Calculated properties

Q: What does r²SCAN give for ThCu2Ga3 [P6/mmm]?
A: The shear modulus is 53 GPa and the Young's modulus is 138 GPa.

Task: estimate the r²SCAN result for Ir$_3$TiCa$_2$Ge$_4$ [P$\bar{4}$m2].
Answer: shear modulus 31.2 GPa, Young's modulus 86.6 GPa, Poisson's ratio (μ) 0.39, ρ 9.00 g/cm³, inverse volume compressibility 125 GPa and universal elastic anisotropy (A$_U$) 0.48

Task: estimate the r²SCAN result for CaTiTeO6 [P312].
Answer: shear modulus 53.8 GPa, Young's modulus 139 GPa, Poisson's ratio (μ) 0.29, ρ 4.48 g/cm³, inverse volume compressibility 99.5 GPa and universal elastic anisotropy (A$_U$) 0.93

Task: estimate the GGA-PBEsol result for Fe1 Ge4 Sm2 [Amm2, orthorhombic].
Answer: shear modulus 54 GPa and Young's modulus 135 GPa

Experiment gives InTe (I4/mcm) a density of 6.29 g/cm³ (298 K) and a bulk modulus of 28.7 GPa (high-pressure diffraction).
Task: estimate the r2SCAN+rVV10 result for indium monotelluride (InTe) [P6$_3$/mmc].
Answer: shear modulus 13.2 GPa, Young's modulus 33.1 GPa, Poisson's ratio (μ) 0.26, ρ 5.60 g/cm³, inverse volume compressibility 21.4 GPa and universal elastic anisotropy (A$_U$) 1.0

Task: estimate the r²SCAN result for RuY$_6$S$_4$ [Cmcm].
Answer: shear modulus 45.5 GPa, Young's modulus 116 GPa, Poisson's ratio (μ) 0.27, ρ 5.07 g/cm³ and inverse volume compressibility 84.3 GPa

Task: estimate the r2SCAN+rVV10 result for I-copper tungsten selenide.
Answer: shear modulus 19.5 GPa, Young's modulus 47.9 GPa, Poisson's ratio (μ) 0.23, ρ 6.33 g/cm³, inverse volume compressibility 25.0 GPa and universal elastic anisotropy (A$_U$) 1.8

Q: What does r²SCAN give for CuIr$_2$Rh$_9$ [P4/mmm]?
A: The shear modulus is 151 GPa, the Young's modulus is 385 GPa, the Poisson's ratio (μ) is 0.27, the ρ is 13.9 g/cm³, the inverse volume compressibility is 283 GPa and the universal elastic anisotropy (A$_U$) is 0.25.

Task: estimate the r²SCAN result for Au$_2$Ag$_3$Sr$_2$ [C2/m].
Answer: shear modulus 21.3 GPa, Young's modulus 57.1 GPa, Poisson's ratio (μ) 0.34, ρ 8.90 g/cm³, inverse volume compressibility 58.8 GPa and universal elastic anisotropy (A$_U$) 0.61

Task: estimate the r2SCAN+rVV10 result for TlGaSe2 [I4/mcm].
Answer: shear modulus 18 GPa and Young's modulus 46 GPa

Q: What does r²SCAN give for InAs3O9 [Cc]?
A: The shear modulus is 26.2 GPa, the Young's modulus is 65.1 GPa, the Poisson's ratio (μ) is 0.24, the ρ is 4.20 g/cm³, the inverse volume compressibility is 39.4 GPa and the universal elastic anisotropy (A$_U$) is 0.53.

In the lab, W2C (β) shows a Young's modulus of 420 GPa.
Task: estimate the r²SCAN result for W2C [Pbcn].
Answer: shear modulus 176 GPa and Young's modulus 453 GPa

Task: estimate the r2SCAN+U result for BaMoP$_2$O$_8$ [P$\bar{1}$].
Answer: shear modulus 37.3 GPa, Young's modulus 94.3 GPa, Poisson's ratio (μ) 0.26, ρ 4.12 g/cm³, inverse volume compressibility 56.2 GPa and universal elastic anisotropy (A$_U$) 0.96

Q: What does r²SCAN give for SnAg$_2$Sc [Pmmn]?
A: The shear modulus is 29.0 GPa, the Young's modulus is 77.5 GPa, the Poisson's ratio (μ) is 0.34, the ρ is 7.82 g/cm³, the inverse volume compressibility is 74.1 GPa and the universal elastic anisotropy (A$_U$) is 1.2.

Task: estimate the r2SCAN+rVV10 result for NaBi3 [Pm-3m].
Answer: shear modulus 7 GPa and Young's modulus 20 GPa

Q: What does r²SCAN give for GaHf$_4$C$_2$ [Cmcm]?
A: The shear modulus is 118 GPa and the Young's modulus is 288 GPa.

Q: What does r²SCAN give for Ru$_3$W [P6$_3$/mmc]?
A: The shear modulus is 173 GPa and the Young's modulus is 443 GPa.

Task: estimate the r²SCAN result for Ag$_2$La$_2$O$_2$TeS [P4mm].
Answer: shear modulus 35.1 GPa, Young's modulus 90.8 GPa, Poisson's ratio (μ) 0.29, ρ 6.91 g/cm³, inverse volume compressibility 71.3 GPa and universal elastic anisotropy (A$_U$) 0.36

Task: estimate the GGA-PBEsol result for MoTa$_2$SnS$_6$ [P6$_3$22].
Answer: shear modulus 48 GPa and Young's modulus 118 GPa

Q: What does r²SCAN give for Zr4FeN2 [Cmcm]?
A: The shear modulus is 109 GPa, the Young's modulus is 270 GPa, the Poisson's ratio (μ) is 0.24, the ρ is 7.03 g/cm³, the inverse volume compressibility is 174 GPa and the universal elastic anisotropy (A$_U$) is 0.04.

Q: What does r2SCAN+rVV10 give for MgAgYTe$_3$ [P2$_1$/m]?
A: The shear modulus is 20.7 GPa, the Young's modulus is 54.2 GPa, the Poisson's ratio (μ) is 0.31, the ρ is 6.16 g/cm³, the inverse volume compressibility is 46.5 GPa and the universal elastic anisotropy (A$_U$) is 0.88.

Q: What does r2SCAN+rVV10 give for ordered CdTe$_{0.5}$S$_{0.5}$ [P$\bar{4}$m2]?
A: The shear modulus is 14.1 GPa, the Young's modulus is 38.8 GPa, the Poisson's ratio (μ) is 0.37, the ρ is 5.40 g/cm³, the inverse volume compressibility is 51.1 GPa and the universal elastic anisotropy (A$_U$) is 0.99.

Q: What does r²SCAN give for AlMoP [I4mm]?
A: The shear modulus is 150 GPa, the Young's modulus is 351 GPa, the Poisson's ratio (μ) is 0.17, the ρ is 6.15 g/cm³, the inverse volume compressibility is 175 GPa and the universal elastic anisotropy (A$_U$) is 0.21.

Q: What does r²SCAN give for Pd$_{12}$MoMg$_3$ [P4/mmm]?
A: The shear modulus is 58.3 GPa, the Young's modulus is 156 GPa, the Poisson's ratio (μ) is 0.34, the ρ is 9.94 g/cm³, the inverse volume compressibility is 157 GPa and the universal elastic anisotropy (A$_U$) is 1.1.

Q: What does r²SCAN give for La6Ir3O [Cmc21]?
A: The shear modulus is 14 GPa and the Young's modulus is 38 GPa.

Task: estimate the r²SCAN result for CaYPd4 [F-43m].
Answer: shear modulus 41.0 GPa, Young's modulus 110 GPa, Poisson's ratio (μ) 0.34, ρ 8.21 g/cm³, inverse volume compressibility 118 GPa and universal elastic anisotropy (A$_U$) 0.41

Q: What does r²SCAN give for Th2In [I4/mcm]?
A: The shear modulus is 28 GPa and the Young's modulus is 75 GPa.

Q: What does r²SCAN give for HfZr5Zn4 [P4/mmm]?
A: The shear modulus is 50 GPa and the Young's modulus is 130 GPa.

Task: estimate the r²SCAN result for Na2Dy2B2TeO10 [P21/c].
Answer: shear modulus 48.3 GPa, Young's modulus 126 GPa, Poisson's ratio (μ) 0.31, ρ 5.52 g/cm³, inverse volume compressibility 108 GPa and universal elastic anisotropy (A$_U$) 0.67

Task: estimate the r2SCAN+U result for Ta$_2$Mn$_2$O$_7$ [C2/m].
Answer: shear modulus 31.4 GPa, Young's modulus 85.6 GPa, Poisson's ratio (μ) 0.36, ρ 6.15 g/cm³, inverse volume compressibility 90.4 GPa and universal elastic anisotropy (A$_U$) 1.2

Measurements on GaSr2SbO6 (tetragonal, I4/m) find a density of 6.22 g/cm³.
Q: What does r²SCAN give for GaSr$_2$SbO$_6$ [Fm$\bar{3}$m]?
A: The shear modulus is 105 GPa, the Young's modulus is 261 GPa, the Poisson's ratio (μ) is 0.25, the ρ is 6.29 g/cm³, the inverse volume compressibility is 171 GPa and the universal elastic anisotropy (A$_U$) is 0.10.

Q: What does r²SCAN give for ordered ScPtGa$_{0.5}$Al$_{1.5}$ [Cm]?
A: The shear modulus is 63.5 GPa, the Young's modulus is 163 GPa, the Poisson's ratio (μ) is 0.28, the ρ is 7.63 g/cm³, the inverse volume compressibility is 124 GPa and the universal elastic anisotropy (A$_U$) is 0.61.